First-principles data

| crystal | symmetry | case | expt. | functional | remark | result |
|---|---|---|---|---|---|---|
| orthorhombic CuInSnSe4 | #74 | - | - | hybrid HSE06, quasi-harmonic to first order | - | average linear thermal expansion coefficient at 300 K (HSE06) 13.6 10⁻⁶/K; mean linear thermal expansion coefficient from 300 to 1000 K calculated with HSE06 14.0 10⁻⁶/K; HSE06 Grüneisen parameter γ at 300 K 1.50; HSE06 thermal pressure coefficient at 300 K 2.46 MPa/K |
| 4H-silicon carbide | - | interstitial hydrogen diffusion, charge state +1 | - | RPA+ on HSE06's orbitals | this method missed its lab check | diffusion barrier in the (0 0 1) plane 0.60 eV |
| amorphous Al2O3 | - | Zn_Al | - | DFT-HSE06 | this method missed its lab check; a learned potential made the glass | σ[ε_vert(0→-1) − E_VBM] over sites 0.25 eV |
| TlCuTc2O8 | C2/m | - | - | r2SCAN shifted to the HSE06 gap | - | index of refraction at 589 nm for light polarized 24° from the c-axis 2.84; n (λ = 589 nm, E at 16° to a) 3.51; refractive index along the b axis at 589 nm 3.82 |
| orthorhombic Au3Ag2BiIn2 | #69 | - | - | DFT-r2SCAN | - | DOS near EF (about ±0.4 eV) 0.297 states/eV per atom |
| tetragonal LuFe4Ge2 | #136 | - | ordered moment 0.44 μB (for Fe, in the low-temperature orthorhombic phase, by neutron diffraction) | WC | - | DOS near EF (about ±0.4 eV) 0.861 states/eV per atom; spin polarization P close to the Fermi level -13.48 %; largest on-site spin moment 1.024 Bohr magnetons |
| monoclinic Rb2N2Te | #15 | - | - | DFT-HSE06 | - | theoretical direct band gap 2.75 eV; theoretical Eg (with SOC) 2.41 eV; theoretical lowest direct bandgap including spin-orbit interaction 2.55 eV |
| rhombohedral LaPt4CuGa2 | #166 | - | - | DFT-r2SCAN | - | ε″ (interband, 0.5 eV) 67; ε″ (interband, 0.75 eV) 48; ε″ (interband, 1 eV) 38; ε″ (interband, 1.25 eV) 31; ε″ (interband, 1.5 eV) 27; ε″ (interband, 2 eV) 18 |
| rhombohedral ScNi4Al3 | #166 | - | - | DFT-r2SCAN | - | avg. Bader vol. (Sc) 9.5 Å³; avg. Bader vol. (Ni) 17.7 Å³; avg. Bader vol. (Al) 7.1 Å³ |
| orthorhombic ZnAlSbTe | #25 | - | - | an independent-particle absorption spectrum (r2SCAN, shifted to HSE06's gap) | - | theoretical energy of the absorption threshold above the fundamental gap 0.49 eV; refractive-index anisotropy at 589 nm 0.031; refractive index at a wavelength of 589 nm 3.48 |
| rhombohedral K3Ac3PaS8 | #166 | - | - | r2SCAN+rVV10 shifted to the HSE06 gap | - | n(0) 2.02; ion-clamped dielectric constant 4.09; refractive index at a wavelength of 589 nm 2.12; static electronic birefringence 0.129; refractive-index anisotropy at 589 nm 0.156; threshold energy for direct absorption of 1 per micrometer 2.16 eV |
| cubic PdCu3(111)/trigonal CaCd2Sb2(0001) interface | - | - | - | r2SCAN+rVV10 with HSE06 band edges | this method failed a lab check: a barrier's change between two metals on one substrate | n-type barrier height 0.44 eV; p-type barrier height 0.14 eV |
| orthorhombic ZrAsP | #62 | - | - | DFT-r2SCAN | - | intraband plasma frequency 2.01 eV; √⟨v_F²⟩ 5.29 ×10⁵ m/s; electrical resistivity times electron MFP 68.1 ×10⁻¹⁶ Ω m²; lowest free-carrier plasma energy 1.32 eV; maximum plasma frequency 2.34 eV; resistivity × MFP along the best axis 47.7 ×10⁻¹⁶ Ω m² |
| monoclinic Ti5WO13 | #5 | gap: HSE06, wavelength: 589, thickness: 500 | - | r2SCAN with independent particles and HSE06's gap, at 589 nm | - | refractive index at 589 nm (for photon energies below the direct gap) 2.54; birefringence at 589 nm (if below the direct band gap) 0.111 |
| HgCd(SCN)4 | I-4 | - | - | DFT-r2SCAN | - | B/G 2.04; speed of longitudinal sound waves 2.19 km s⁻¹; speed of sound (transverse waves) 1.19 km s⁻¹; mean sound speed 1.33 km s⁻¹; TD 145 K; minimal lattice thermal conductivity (k_min) 0.34 W/(m·K) |
| WCo7 | Fm-3m | - | - | DFT-r2SCAN | - | principal component of the electric field gradient at the tungsten site 0.00 ×10²¹ V/m² |
| monoclinic Sr2ZnBiN | #11 | 300 K | - | r2SCAN+rVV10 | - | median phonon mean free path for heat conduction 35 nm; median velocity of the phonons responsible for heat conduction 2.0 km s⁻¹; median relaxation time of heat-carrying phonons 16 ps |
| tetragonal Tl2MnSnTe4 | #121 | - | - | r2SCAN+rVV10 | - | E_f -0.39 eV per atom |
| RbNa2InBr6 | R3 | - | - | DFT-HSE06 | - | theoretical direct band gap 4.01 eV; theoretical Eg (with SOC) 3.80 eV; theoretical lowest direct bandgap including spin-orbit interaction 3.84 eV |
| tetragonal SrNi2Ga2 | #129 | - | - | DFT-r2SCAN | - | resistivity × MFP, worst axis 28.2 ×10⁻¹⁶ Ω m² |
| tetragonal BaAg2S2 | #139 | - | - | SevenNet-0 (machine-learned potential) | - | E_f -0.88 eV per atom |
| tetragonal FeCo2Ni | #119 | - | - | DFT-r2SCAN | - | E_f -0.04 eV per atom |
| monoclinic Ta2ReS5Se | #8 | two-dimensional crystal, layer count 2 | - | rVV10 | - | cleavage energy Ecl 0.49 J/m^2 |
| hexagonal Sc4GaC2Sb | #187 | - | - | DFT-r2SCAN | - | avg. Bader vol. (Sc) 10.8 Å³; avg. Bader vol. (Ga) 30.1 Å³; avg. Bader vol. (C) 18.0 Å³; avg. Bader vol. (Sb) 31.6 Å³ |
| C20H20N2O8 | P-1 | - | - | r2SCAN+rVV10 | - | energy above the ground-state hull 203 meV atom⁻¹; E_coh 5.02 eV per atom; volumetric mass density 1.52 g/cm^3 |
| Sr4LaO(BO3)3 | Cm | holes | - | r2SCAN + SOC | - | Seebeck coefficient S at T = 300 K and doping concentration 1e+18 cm⁻³ 708 uV/K; Seebeck coefficient S at T = 300 K and doping concentration 1e+19 cm⁻³ 509 uV/K; Seebeck coefficient S at T = 300 K and doping concentration 1e+20 cm⁻³ 314 uV/K; Seebeck coefficient S at T = 300 K and doping concentration 1e+21 cm⁻³ 128 uV/K |
| rhombohedral Ca3Pd2 | #148 | - | - | DFT-r2SCAN | - | Ca-projected mean phonon frequency 151 cm⁻¹; Pd-projected mean phonon frequency 81 cm⁻¹ |
| rhombohedral BaAl2Sb2O7 | #155 | - | - | r2SCAN shifted to the HSE06 gap | - | threshold energy for direct absorption of 1 per micrometer 4.75 eV; theoretical excess of the optical onset over the energy gap 0.30 eV; threshold energy for direct absorption of 10 per micrometer 4.75 eV; direct-transition absorption coefficient α(589 nm) 0.00 per μm; η_max of an ideal 0.5 μm thick solar cell (direct transitions only) 0.0 % |
| amorphous Al2HfO5 | - | Ru_Al, mean across sites | - | DFT-r2SCAN | the same calculation in HSE06 failed its lab check; a learned potential made the glass | charge-state transition level (2+/3+) referenced to the VBM -0.25 eV; charge-state transition level (+/2+) referenced to the VBM 0.81 eV; charge-state transition level (0/+) referenced to the VBM 1.82 eV; charge-state transition level (−/0) referenced to the VBM 2.76 eV |
| orthorhombic BaCuMgSe3 | #63 | - | - | DFT-r2SCAN | - | avg. Bader vol. (Ba) 26.4 Å³; avg. Bader vol. (Cu) 13.5 Å³; avg. Bader vol. (Mg) 6.2 Å³; avg. Bader vol. (Se) 33.2 Å³ |
| monoclinic MgGa4O7 | #15 | Ga_Mg, under the most favorable growth conditions for the defect | - | r2SCAN with HSE06 band edges | further charges may be stable | formation energy (charge +1, Fermi level at VBM) -3.44 eV; formation energy (charge 0, Fermi level at VBM) 1.03 eV |
| TlCr(SO4)2 | C2/m | - | - | r2SCAN+U | - | min. optical phonon freq. (Γ point) 35 cm⁻¹ |